* TaInO4 (Cmmm, no. 65): DFT-HSE06 calculated band gap 4.08 eV
* AlGa4PSb4 (R3m, no. 160): WC calculated band gap 0.00 eV
* Os3Zr5La7O28 (R-3m, no. 166): DFT-HSE06 calculated band gap 2.06 eV
* MoP2 (Cmc21, no. 36): DFT-r2SCAN calculated band gap 0.00 eV [expt.: band gap = 0 eV (orthorhombic Cmc21, metallic, no gap)]
* Ce(AsO4)F (Pnma): DFT-HSE06 calculated band gap 3.29 eV
* Fe2Mo4N (Fd-3m, no. 227): DFT-r2SCAN calculated band gap 0.00 eV
* PbAuY (P63/mmc, no. 194): DFT (LDA) calculated band gap 0.00 eV
* Sc3Si (Pm-3m): DFT-PBEsol calculated band gap 0.00 eV
* Sr3SiSe (Imma): DFT-HSE06 calculated band gap 0.61 eV
* Mo2HfN (Cmmm, no. 65): HSE03 calculated band gap 0.00 eV
* SnPt6Ta (P4/mmm, no. 123), -4.5% biaxial strain in the (001) plane: DFT-r2SCAN calculated band gap 0.00 eV
* La3Co2Sn3 (C2/m): DFT-r2SCAN calculated band gap 0.00 eV